Computed values

Li4Al3Si3O12Cl (space group P-43n) by r²SCAN+rVV10 -> lowest zone-centre optical mode frequency 107 cm^-1, ω_max(Γ) with LO–TO splitting 1054 cm^-1
LaLuS3 (space group Pnma), temperature: 300 by Boltzmann equation in PET-MAD, on a structure that the potential relaxed and DFT didn't -> directionally averaged lattice contribution to the thermal conductivity at room temperature (MLFF + BTE) 2.09 W m⁻¹ K⁻¹, maximum directional lattice thermal conductivity κ_lat at room temperature (BTE with MLIP force constants) 2.40 W m⁻¹ K⁻¹, phonon thermal conductivity κph in the direction where it is lowest, from the Boltzmann equation with an ML potential at room temperature 1.86 W m⁻¹ K⁻¹, ratio of largest to smallest principal lattice thermal conductivity at room temperature from the phonon Boltzmann equation with a machine-learnt potential 1.29, orientation-averaged phonon thermal conductivity at room temperature excluding phonon-isotope scattering (BTE with MLIP force constants) 2.09 W m⁻¹ K⁻¹, average phonon linewidth-to-frequency ratio at room temperature from the Boltzmann transport equation with a machine-learned interatomic potential 2.2 %
V2F5 (space group P21/c) by r²SCAN+U -> maximum atomic magnetic moment μ_max 2.09 μ_B, μ_0M_s 0.69 T, min(E_non-FM) − EFM 1.4 meV per magnetic atom
sinoite (disilicon dinitride oxide), pressurized to 3 GPa by PBE0 -> computed E_gap 7.50 eV
LiSc2O3 (space group C2/m) by DFT (r2SCAN) -> photon-energy span of the optically clear window above the lowest-lying plasmon mode 2.93 eV, photon-energy span of the hyperbolic band 0.00 eV, CIELAB chroma 68, color coordinate L* 64, CIE a* 9, b* value 67
Al2BAs3 (space group P3m1) by HSE06@PBE -> computed E_gap 1.14 eV
SrNi3O6 (space group P-31m) by r²SCAN+rVV10 -> total magnetic moment per atom 0.00 μB per atom
Li2AuAl (space group F-43m) by phonons alone in PBEsol, at 300 K -> 300 K mean free path of conduction electrons 13.8 nm
AgHg2SbBr2 (space group I-42d) by r²SCAN, averaged at 300 K -> average effective mass of holes 1.32 m_e
TiTaNbCo9 (space group P4mm) by PET-OMat-S (machine-learned potential) -> heat of formation -0.22 eV per atom
MgZnGe2O6 (space group R3), [11-20] axis strained uniaxially by -1.2% by DFT (LDA) -> computed E_gap 3.00 eV
NaTeOF5 (space group P1) by DFT (r2SCAN) -> total magnetic moment per atom 0.00 μB per atom
MgGeSiO5 (space group C2/c) by hybrid DFT (HSE06) -> total magnetic moment per atom 0.00 μB per atom
Ta5ReRu4 (space group R-3m) by DFT-PBE -> atomic volume 16.1 Å3/atom
Hg5H2ClF2 (space group C2/m) by r²SCAN+rVV10, from the optical spectrum -> plasma frequency of the Drude term 5.20 eV
Si2CGe(110) surface (space group Pmn21), slab thickness = 9.2 Å by revPBE -> E_vac − EF 4.14 eV
KGa3 (space group I-4m2) by r²SCAN with independent particles and r²SCAN's gap -> IPA optical dielectric constant 27.07, variation of the optical absorption onset with polarisation 0.15 eV
Cu2ZnGa2Te5 (space group C2) by DFT (r2SCAN) -> heat of formation -0.38 eV per atom
Cs2MnCrBr6 (space group I4/mmm) by r²SCAN+U+rVV10 -> atomic volume 31.0 Å3/atom
MgZnS2 (space group Pna21) by DFT-PBE -> ρ 2.95 g/cm3, ΔE vs. competing phases 12 meV per atom, cohesive energy 3.30 eV per atom
trigonal magnesium antimonide, pressurized to 1 GPa by DFT-PBEsol -> elastic stiffness c44 18.36 GPa, Poisson's ratio from the Hill-averaged bulk and shear moduli 0.320, longitudinal wave velocity of the polycrystalline aggregate 4.298 km s⁻¹, vt (polycrystal) 2.212 km s⁻¹, Debye temperature (elastic) 251.3 K [experiment: Mg3Sb2 (P-3m1) at ambient pressure: longitudinal speed of sound 3.79 km/s, transverse speed of sound 1.984 km/s (polycrystal, resonant ultrasound spectroscopy), Debye temperature 241 K (single crystal, calorimetric, T^3 term of low-temperature heat capacity)]
rock-salt europium selenide (space group Fm-3m) by DFT (r2SCAN) -> total magnetic moment per atom 3.50 μB per atom [experiment: saturation moment per atom 3.35 μB (0 K)]
CaPbF4 (space group R-3m), -2% isotropic strain within the (0001) plane by DFT-PBEsol -> total (electronic + ionic) dielectric constant 14.6
ordered Na0.4Li0.6N3 (space group C2/m) by DFT (r2SCAN) -> ρ 1.91 g/cm3, ΔE vs. competing phases 41 meV per atom, cohesive energy 4.08 eV per atom
Be2Ga2O5 (space group C2221) by DFT (r2SCAN) -> atomic volume 8.7 Å3/atom
MoP (space group P-6m2), +1.5% biaxial strain in the (10-10) plane by DFT-PBEsol -> c lattice constant 3.221 Å, ρ 7.327 g/cm3, average nearest-neighbor distance 2.448 Å, shortest Mo–neighbor distance in the first coordination shell 2.448 Å, largest Mo–ligand distance in the first coordination shell 2.460 Å, strain along the (10-10) plane normal -1.187 % [experiment: unstrained MoP (P-6m2): density 7.5 g/cm³; unstrained MoP (WC type, P-6m2): a = 3.23, c = 3.2 Å]
WNbMo2 (space group Fm-3m) by DFT (r2SCAN) -> intrinsic resistivity at 300 K 5.1 μΩ-cm
Ca5CdSi2 (space group I4/mcm) by DFT (r2SCAN) -> ρ 2.64 g/cm3, ΔE vs. competing phases 29 meV per atom, cohesive energy 3.08 eV per atom, DOS(EF) 0.59 per eV per atom
Sm2CdGe2 (space group P4/mbm) by DFT (r2SCAN) -> ρ 7.88 g/cm3, ΔE vs. competing phases -48 meV per atom, DOS(EF) 0.30 per eV per atom
Cs2RbAg3As2 (space group R-3m) by r²SCAN+rVV10 with independent particles and r²SCAN+rVV10's gap -> IPA optical dielectric constant 7.48, variation of the optical absorption onset with polarisation 0.18 eV
YCuTeSe (space group P3m1) by DFT (r2SCAN) -> computed minimum direct energy gap 1.87 eV
Nb4Fe4Si7 (space group I4/mmm) by DFT (r2SCAN) -> heat of formation -0.53 eV per atom